Computed values

PBEsol+D3 gives ordered Mg0.5Zn0.5O in P3m1, no. 156 (+1.5% uniaxial strain along [0001]) (remark: doubtful) a harmonic average of the effective mass of holes over crystal directions of 0.753 m_e. LAK predicts that ordered Sc0.5Al1.5BN3 in P3m1, no. 156 (at 16 GPa) has a harmonic average of the effective mass of holes over crystal directions of 0.871 m_e. GGA-PBEsol gives CdTe (cadmium(II) telluride) a harmonic average of the effective mass of holes over crystal directions of 0.133 m_e, a VRH shear modulus G of 14.08 GPa, an aggregate Young's modulus Y (VRH) of 37.98 GPa, a C11 of 53.14 GPa and a C12 of 36.07 GPa. When CdTe (F-43m) is measured, the hole mass is 0.72 mₑ (of the heavy hole), the shear modulus is 14.2 GPa, the Young's modulus is 37.3 GPa, the C11 is 53.8 GPa (293 K) and the C12 is 38.4 GPa (zincblende, 77 K). WC gives CaMg2Sb2 in P-3m1 (-0.5% biaxial strain in the (0001) plane) a harmonic average of the effective mass of holes over crystal directions of 0.214 m_e. r2SCAN+SOC predicts that ScInN2 in P3m1 (remark: doubtful) has a harmonic average of the effective mass of holes over crystal directions of 0.604 m_e. WC gives rock-salt barium monotelluride (+1% biaxial strain in the (001) plane) a harmonic average of the effective mass of holes over crystal directions of 0.351 m_e. PBE+D3 predicts that AgNO3 (lunar caustic) in R-3c, no. 167 has a harmonic average of the effective mass of holes over crystal directions of 2.217 m_e. PBE+D3(BJ) predicts that zinc-blende GaP in F-43m has a harmonic average of the effective mass of holes over crystal directions of 0.208 m_e. In the lab, GaP (F-43m) shows a hole mass of 0.6 m_e (weighted average). GGA-PBEsol predicts that calcite CaCO3 in R-3c (-1.5% uniaxial strain along [0001]) has a harmonic average of the effective mass of holes over crystal directions of 2.461 m_e, an elastic strain energy of 0.592 meV atom⁻¹ and a uniaxial stress σ (positive in tension) of -0.798 GPa. DFT-LDA predicts that ZnSiO3 (zinc metasilicate) in R32, no. 155 (+3.6% uniaxial strain along [0001]) (remark: doubtful) has a harmonic average of the effective mass of holes over crystal directions of 1.264 m_e. GLLB-SC predicts that rock-salt barium monoselenide (at 3 GPa) has a harmonic average of the effective mass of holes over crystal directions of 0.507 m_e. r2SCAN+D3(BJ) gives ordered MoSe1.25S0.75 in Cm, no. 8 a harmonic average of the effective mass of holes over crystal directions of 0.850 m_e. r²SCAN predicts that the potassium zinc arsenide K4ZnAs2 in R-3m, no. 166 (at 1.5 GPa) (remark: doubtful) has a harmonic average of the effective mass of holes over crystal directions of 2.389 m_e. r²SCAN gives the cadmium magnesium nitride CdMg2N2 in P-3m1, no. 164 a harmonic average of the effective mass of holes over crystal directions of 1.307 m_e. LAK gives CuAu-ordered Ga0.5Al0.5N in P-4m2, no. 115 (+0.8% biaxial strain in the (001) plane) a harmonic average of the effective mass of holes over crystal directions of 0.565 m_e, an elastic strain energy of 0.819 meV atom⁻¹ and an average in-plane normal stress (+ tensile, − compressive) of 1.889 GPa. GGA-PBEsol predicts that AlBN2 in P-4m2, no. 115 (remark: doubtful) has a harmonic average of the effective mass of holes over crystal directions of 0.704 m_e. optB86b-vdW gives ordered In0.5Al0.5N in R3m, no. 160 a harmonic average of the effective mass of holes over crystal directions of 0.357 m_e. GGA-PBEsol gives Na3As-type trisodium phosphide a harmonic average of the effective mass of holes over crystal directions of 0.230 m_e. GGA-PBEsol gives AlSb (aluminium antimonide) (+5.4% shear strain between [001] and [110]) a harmonic average of the effective mass of holes over crystal directions of 0.176 m_e, a VRH shear modulus G of 29.09 GPa, an aggregate Young's modulus Y (VRH) of 73.85 GPa, an elastic strain energy of 9.888 meV atom⁻¹ and a tangential stress of 2.012 GPa. In experiments on unstrained AlSb (F-43m), the hole mass is 0.39 m_e and the shear modulus is 31.9 GPa. In experiments on unstrained AlSb (zincblende, F-43m), the Young's modulus is 79.4 GPa (isotropic polycrystal average). GGA-PBEsol gives the gallium aluminum nitride GaAl2N3 in I-4m2, no. 119 a harmonic average of the effective mass of holes over crystal directions of 0.570 m_e. SCAN predicts that defect chalcopyrite cadmium gallium telluride in I-4, no. 82 has a harmonic average of the effective mass of holes over crystal directions of 0.219 m_e. r²SCAN predicts that Al2In2BP5 in Cm has a harmonic average of the effective mass of holes over crystal directions of 0.288 m_e. GGA-PBEsol gives Ba2F2BrCl in P2_1/m, no. 11 (2 + 2 superlattice) a harmonic average of the effective mass of holes over crystal directions of 1.701 m_e, a VRH shear modulus G of 19.85 GPa, an aggregate Young's modulus Y (VRH) of 52.00 GPa, a Poisson's ratio νH in the Hill approximation of 0.310, a polycrystalline longitudinal sound velocity of 3.776 km/s and a polycrystalline transverse sound velocity of 1.983 km/s. r²SCAN predicts that rhombohedral sodium azide (at 7.5 GPa) has a harmonic average of the effective mass of holes over crystal directions of 1.743 m_e.